Computed values

r2SCAN meta-GGA predicts that BaEuAl4O8 in P-31m has a mean net atomic charge of Ba from Bader analysis of 1.59 e, a mean net atomic charge of Eu from Bader analysis of 1.66 e, a mean net atomic charge of Al from Bader analysis of 2.56 e and a mean net atomic charge of O from Bader analysis of -1.68 e.
r2SCAN meta-GGA predicts that Zr2CuGe in P21/m has a mean net atomic charge of Zr from Bader analysis of 1.43 e, a mean net atomic charge of Cu from Bader analysis of -1.31 e and a mean net atomic charge of Ge from Bader analysis of -1.55 e.
r2SCAN+D4 gives C4H12Al2B12Cl12 in P21/c (pressurized to 1 GPa) a V/N of 14.2 Å³/atom. Experimentally, C4H12Al2B12Cl12 (P21/c) at ambient pressure has a volume of 15.47 Å³/atom (100 K, diffraction).
r2SCAN+rVV10 gives Ag3AlTe4 in I-42m an interband contribution to ε_2 at 3 eV of 1.2 and an interband contribution to ε_2 at 5 eV of 11.
PBEsol+DMFT at 600 K gives Sr3CuRhO6 in C2/c a relative DMFT spectral weight of the magnetic ions at the poorer gap edge (taken as 0 for no gap or a gap set by a wide band) of 60 %.
HSE06 hybrid DFT gives Se on As's site in Ge2SiAs3 in C2/m (site 4i at 0.34 0 0.33) an E(+/0) - E_VBM of 1.06 eV and an E_CBM - E(+/0) of 0.04 eV.
r2SCAN meta-GGA gives Ce3PuN6 in P-1 a m_e* at 5° from b of 12 m₀, an electron effective mass along a direction 15° from [100] of 16 m₀ and an electron effective mass m_e* at 14° from the (001) normal of 44 m₀.
r2SCAN + spin-orbit coupling gives CrSnF4 in I41md a MAE per unit volume of 0.32 MJ/m³, a MCA energy of 0.19 meV per magnetic atom, an anisotropy field of 1.6 T, a magnetic hardness parameter κ of 1.27, a theoretical limit of the magnetic energy product (BH)_max of 49 kJ/m³ and a spin-only saturation magnetization μ₀M_s of 0.50 T.
r2SCAN + spin-orbit coupling gives YCo3Ni2 in P6/mmm a spin-only saturation magnetization μ₀M_s of 0.82 T.
r2SCAN meta-GGA predicts that monocalcium phosphate in P-1 has a distance between the nearest hydrogen and oxygen atoms of 0.99 Å, a distance between the nearest phosphorus and oxygen atoms of 1.49 Å and a distance between the nearest calcium and oxygen atoms of 2.29 Å.
r2SCAN meta-GGA predicts that η-Zr4Cu2O has a magnetization of 0.12 T and an electron spin polarisation at ε_F of -14 %.
r2SCAN with HSE06 band edges gives a nickel substitutional on indium in calcium indate in Fd-3m an emission FWHM at 300 K for hole capture in charge state 0 of 0.59 eV.
r2SCAN meta-GGA predicts that Cr2SeS2 in Immm has an incompressibility of 80 GPa.
r2SCAN+rVV10 gives Pb2CdI6 in P-31m an rms vibrational amplitude of lead along a single axis at T = 0 K of 0.044 Å, an rms vibrational amplitude of cadmium along a single axis at T = 0 K of 0.053 Å and an rms vibrational amplitude of iodine along a single axis at T = 0 K of 0.049 Å.
r2SCAN meta-GGA predicts that cesium tetrafluoroarsenate(III) in P21 has a high-frequency dielectric constant ε_∞ of 2.16, an ionic part of the relative permittivity of 3.54, an index of refraction of 1.47, a n_max − n_min of 0.063, a reflectance in the transparent region below the gap of 0.036 and a high-frequency polarizability α_∞ of 8.32 Å³ per formula unit.
r2SCAN meta-GGA predicts that ordered Ga0.8Al0.2P in I-4m2 (pressurized to 4.5 GPa) has a calculated E_g (direct) of 1.778 eV.